Simulation summary

ZrSc₄Y (space group Amm2) | r2SCAN | largest spin moment within a sphere 0.27 μB
EuCuScS3 (space group Cmcm) | r2SCAN | largest spin moment within a sphere 6.80 μB
CaCr2HfO6 (space group R3) | r2SCAN+U | largest spin moment within a sphere 2.43 μB
NiLi₆F₈ (space group Fm-3m) | r2SCAN+U | largest spin moment within a sphere 1.72 μB
RuNiBa₂O₆ (space group P6₃/mmc) | r2SCAN+U | largest spin moment within a sphere 1.49 μB | mean spin splitting in the top 1 eV of filled states 0.003 eV | mean spin splitting in the bottom 1 eV of empty states 0.00 eV | largest spin polarisation of a current 0.0 % | best other order less best altermagnet 1.1 meV per magnetic atom
Ce2HfTiN5 (space group Cmc21) | r2SCAN | largest spin moment within a sphere 0.45 μB | best other order less best altermagnet -0.7 meV per magnetic atom
Tc₂LiBr₈ (space group P1) | r2SCAN+rVV10 | largest spin moment within a sphere 1.82 μB
Ga₂AgSc₈ (space group C2/m) | r2SCAN | largest spin moment within a sphere 0.31 μB
Ga₂Mn₃VC₂ (space group P3m1) | r2SCAN | largest spin moment within a sphere 2.56 μB
CoMnGe (space group P4/nmm) | r2SCAN | largest spin moment within a sphere 3.77 μB; vs experiment: CoMnGe (hexagonal Ni2In-type, P63/mmc): ordered moment = 2.4 μB (for Mn, NMR)
Sc2FePt3Si4 (space group P-4m2) | r2SCAN | largest spin moment within a sphere 2.21 μB
Sn₂Cu₂Eu (space group C2/m) | r2SCAN | largest spin moment within a sphere 6.80 μB
PdTi (space group P4/mmm) | r2SCAN | largest spin moment within a sphere 0.65 μB
Nb4MnRu3 (space group P4/mmm) | r2SCAN | largest spin moment within a sphere 0.41 μB
Mn₃Ge (space group Pm-3n) | r2SCAN | largest spin moment within a sphere 3.28 μB; vs experiment: Mn3Ge (P63/mmc): ordered moment = 2.5 μB (for Mn, roughly, at 100 K, by neutron diffraction, on a powder)
ZnFe₆Ge₆ (space group P6/mmm) | r2SCAN | largest spin moment within a sphere 2.51 μB | best other order less best altermagnet -249 meV per magnetic atom
Ca2MnPt4Ge3 (space group P-4m2) | r2SCAN | largest spin moment within a sphere 3.93 μB
CrAl₂InSe₆ (space group C2/c) | r2SCAN | largest spin moment within a sphere 2.96 μB
TcRb₂Br₅F (space group I4mm) | r2SCAN+rVV10 | largest spin moment within a sphere 1.62 μB
VSrCsF₆ (space group Imma) | r2SCAN+U | largest spin moment within a sphere 1.52 μB | mean spin splitting in the top 1 eV of filled states 0.014 eV | mean spin splitting in the bottom 1 eV of empty states 0.007 eV | best other order less best altermagnet 0.0 meV per magnetic atom
Ni3RhSe6 (space group R3) | r2SCAN | largest spin moment within a sphere 0.77 μB
Ru₂Sr₄O₉ (space group P321) | r2SCAN | largest spin moment within a sphere 1.42 μB | mean spin splitting in the top 1 eV of filled states 0.004 eV | mean spin splitting in the bottom 1 eV of empty states 0.003 eV | best other order less best altermagnet 5.5 meV per magnetic atom
Ru₂ZnSr₃O₉ (space group P2₁/c) | r2SCAN | largest spin moment within a sphere 1.43 μB | best other order less best altermagnet -16 meV per magnetic atom
YHfIrO6 (space group P-31c) | r2SCAN | largest spin moment within a sphere 0.81 μB
GdICl₂ (space group C2/m) | r2SCAN+rVV10 | largest spin moment within a sphere 6.95 μB
YFeF6 (space group R-3) | r2SCAN+U | largest spin moment within a sphere 4.12 μB
Cu3NiSe4 (space group P-43m) | r2SCAN | largest spin moment within a sphere 0.74 μB
Ga₂FeSe₃S (space group P1) | r2SCAN | largest spin moment within a sphere 3.29 μB
PuNp₂Tl₃Se₆ (space group C2/m) | r2SCAN+rVV10 | largest spin moment within a sphere 4.88 μB
CaV2O4 (space group R3m) | r2SCAN+U | largest spin moment within a sphere 1.53 μB; vs experiment: CaV2O4 (monoclinic distorted CaFe2O4-type, P21/c): ordered moment = 0.97 μB (single crystal, for V, 6 K, single-crystal neutron diffraction)
Ba4Mn2PtO10 (space group Cmce) | r2SCAN+U | largest spin moment within a sphere 2.47 μB | best other order less best altermagnet -1.2 meV per magnetic atom
Y8NiAu2 (space group C2/m) | r2SCAN | largest spin moment within a sphere 0.55 μB